## Cs4NiO5 [P-1]
r2SCAN+U results
calculated minimum direct band gap: 0.47 eV

## SiH3Cl [Cmc21]
HSE06 results
calculated minimum direct band gap: 6.84 eV

## CrFO [P3m1, no. 156]
HSE06 results
calculated minimum direct band gap: 4.41 eV

## Eu2SiSe4 [P21]
r²SCAN results
calculated minimum direct band gap: 0.42 eV

## Cl2CsTl [Pm, no. 6]
HSE06 results
calculated minimum direct band gap: 4.02 eV

## Sillén-type BaBiBrO2
HSE06 results
calculated minimum direct band gap: 4.33 eV
calculated Eg^SOC: 3.96 eV

## MgN2Zn2 [P-3m1, no. 164]
r2SCANh results
calculated minimum direct band gap: 1.39 eV
density ρ: 5.63 g/cm³

## O13Rb2W4 [P6, no. 168], NM calculation
r²SCAN results
calculated minimum direct band gap: 3.11 eV

## EuO3Se [P-1, no. 2]
r²SCAN results
calculated minimum direct band gap: 0.46 eV

## OSSb2Se [C2/m, no. 12]
r2SCAN+D4 results
calculated minimum direct band gap: 1.29 eV

## AsNThZn [R-3m, no. 166]
HSE06 results
calculated minimum direct band gap: 1.45 eV

## CdNi2O4 [I4_1/a, no. 88]
r2SCAN+U results
calculated minimum direct band gap: 0.77 eV

## lutetium oxyiodide (LuOI) [P4/nmm, no. 129]
HSE06 results
calculated minimum direct band gap: 4.56 eV

## Rb2Te2Zn [Pmmn, no. 59]
HSE06 results
calculated minimum direct band gap: 1.62 eV

## Cl3HgRb [P4/mbm, no. 127]
HSE06 results
calculated minimum direct band gap: 1.18 eV

## LuBiO2Se [P21/m]
HSE06+D3 results
calculated minimum direct band gap: 3.31 eV
density ρ: 9.13 g/cm³

## Au2K2S4Sn [P-1, no. 2]
HSE06 results
calculated minimum direct band gap: 2.91 eV

## La2O4Zn [Cmce, no. 64]
HSE06 results
calculated minimum direct band gap: 3.28 eV

## CrPSe3 [C2/m]
HSE06 results
calculated minimum direct band gap: 0.97 eV

## Al2P2Sr [P6_3/mmc, no. 194]
HSE06 results
calculated minimum direct band gap: 2.04 eV

## beta-zinc diphosphide [P2_1/c, no. 14]
r2SCAN+rVV10 results
calculated minimum direct band gap: 0.94 eV
experimental value: band gap = 1.6 eV (a direct gap, at an unstated temperature, from exciton absorption spectra)

## Bi2CoIrZr2 [I-42d, no. 122]
HSE06 results
calculated minimum direct band gap: 1.29 eV

## Cl5CsCuS [C2/c, no. 15]
r2SCAN+rVV10 results
calculated minimum direct band gap: 0.75 eV

## HgSe2TeTl4 [Ibam, no. 72]
HSE06 results
calculated minimum direct band gap: 0.64 eV

## Cr3O8 [P-1, no. 2]
r²SCAN results
calculated minimum direct band gap: 0.69 eV

## Li5GaSe4 [P-42m]
HSEsol results
calculated minimum direct band gap: 3.45 eV
density ρ: 3.30 g/cm³
energy relative to competing phases: 37 meV atom⁻¹
experimental value: Li5GaSe4 (monoclinic Li5GaS4-type, P21/m): band gap = 3.2 eV (powder, diffuse reflectance spectroscopy)

## Br3IZr2 [P3m1, no. 156]
HSE06 results
calculated minimum direct band gap: 1.40 eV

## BeCN2 [R3m]
r2SCAN+rVV10 results
calculated minimum direct band gap: 5.13 eV

## BeAl2GeO6 [P21]
HSE06 results
calculated minimum direct band gap: 6.31 eV

## BaLiP [P-6m2, no. 187]
HSE06 results
calculated minimum direct band gap: 1.37 eV

## GdCoB2 [Pnma]
r²SCAN results
calculated minimum direct band gap: 0.09 eV

## Cs2HgSe2 [Pbam, no. 55]
HSE06 results
calculated minimum direct band gap: 2.88 eV
experimental value: optical gap = 3.0 eV (at an unstated temperature, by diffuse reflectance, on a powder)